HSE06 predicts that NiAuF [No. 36] has a theoretical energy gap of 0.00 eV. HSE06 gives Fr2ThO3 [No. 12] a theoretical smallest direct gap of 3.77 eV, a theoretical band gap including spin-orbit coupling of 3.56 eV and a theoretical lowest direct energy gap with spin–orbit effects of 3.65 eV. r2SCAN with HSE06 band edges predicts that a C-for-As substitution in CaMg2As2 [No. 164] (remark: further charges may be stable) has a (0/-) charge transition level above the VBM of 0.34 eV and a (0/-) charge transition level below the CBM of 1.56 eV. r2SCAN+rVV10 gives Ba2La4Sb3O2 [No. 139] a B_0 of 56 GPa. r2SCAN+rVV10 predicts that NaMgScCl6 [P-31c] has an E_above_hull of 0.0 meV/atom, an energy of cohesion of 4.02 eV atom⁻¹ and a crystallographic density D_x of 2.38 g/cm³. r²SCAN gives Zr2AlSi [No. 11] an elastic stiffness C44 of 134 GPa, an elastic stiffness C55 of 72.7 GPa, an elastic stiffness C66 of 73.0 GPa, an elastic stiffness C15 of -27.4 GPa, an elastic stiffness C25 of 16.5 GPa and an elastic stiffness C35 of -9.2 GPa. r²SCAN predicts that a neutral vacant O site in LaIn3(BO3)4 [No. 155] has a change in total supercell magnetisation on introducing a vacancy of 0.00 μ_B. HSE06 predicts that rhombohedral Bi2Se3 [R-3m] has a theoretical smallest direct gap of 0.88 eV. Measurements on Bi2Se3 (R-3m) find a band gap of 0.27 eV (tetradymite, 298 K). r²SCAN gives Ti3PtGa2 [No. 123] an average imaginary part of the interband relative permittivity (800–2500 nm) of 31. r²SCAN gives Sc4RuGa3 [No. 123] a bare plasma frequency ω_pl of 3.34 eV, a Fermi velocity v_F (rms) of 4.82 ×10⁵ m/s, a ρ·λ of 24.1 ×10⁻¹⁶ Ω m², an ω_p,min of 3.15 eV, a highest plasma frequency ω_p in any direction of 3.43 eV and a product of resistivity and electron mean free path along the most favourable axis of 22.6 ×10⁻¹⁶ Ω m². r2SCAN+rVV10 gives SrSnBi2 [No. 123] a g(E_F) of 0.55 per eV per atom. PBEsol+DMFT gives NbSn3S2Se6 [No. 156] a maximum long-time d-shell magnetic moment in the paramagnetic phase of 0.338 μ_B, a max. d-shell μ_inst of 1.720 μ_B and a quasiparticle mass renormalization of 1.247. r2SCAN shifted to the HSE06 gap predicts that K2CeCuF8 [No. 2] has a refractive index in the long-wavelength limit of 1.54, an ε_∞ of 2.39, a real refractive index (589 nm) of 1.57, a birefringence Δn at long wavelengths of 0.097, an optical birefringence at 589 nm of 0.127 and an Abbe coefficient of 21. r²SCAN predicts that Ag2PdSn [No. 216] has an atomic volume of 17.7 A^3/atom. HSEsol+SOC gives a (100) film of W5Mo4 (about 9 Å thick) a theoretical energy gap of 0.00 eV. r2SCAN+rVV10 gives cubic Co2MnSi (110) deposited on cubic KH (110) (remark: this method failed a lab check: work of separation) an ideal work of separation (W_sep) of 1.33 J/m2. PBEsol predicts that Mn6ZnSn [No. 6] (at 2 GPa) has an atomic volume of 12.5 A^3/atom. r²SCAN predicts that Cr2Pt9Ag [No. 123] has a theoretical energy gap of 0.00 eV. SevenNet-l3i5+D3(BJ) (machine-learned potential) predicts that Sb2Se2Te [No. 160] (-1.2% uniaxial strain along [1-100]) has an atomic volume of 27.6 A^3/atom. Experimentally, unstrained Sb2Se2Te (R3m) has a volume of 28.79 Å³/atom (diffraction). PET-OMAD-S (machine-learned potential) predicts that BaCa3Zn4Ge4 [No. 12] has a lowest zone-center optical phonon frequency (negative if imaginary) of 60.27 cm^-1. r2SCAN+U shifted to the HSE06 gap gives BaCoP2O7 [No. 14] a threshold energy for direct absorption of 1 per micrometer of 4.95 eV, a theoretical energy difference ΔE (absorption onset minus band gap) of 0.07 eV, a threshold energy for direct absorption of 10 per micrometer of 6.74 eV, a direct contribution to the absorption coefficient at 589 nm of 0.00 per μm and an ideal solar cell efficiency for a 0.5 μm thick absorber with direct absorption only of 0.0 %. r2SCAN+U gives TlCoCrF6 [No. 8] a hole effective mass along [010] of 10 m0 and a m_h* (23° from c*) of 20 m0. r²SCAN predicts that RhPd5Al6 [No. 65] has a g(E_F) of 0.36 per eV per atom. r²SCAN predicts that Sc5Cu4In [No. 123] has a L* value of 70, a CIE a* of 1, a CIE b* of 5 and a C*_ab of 5.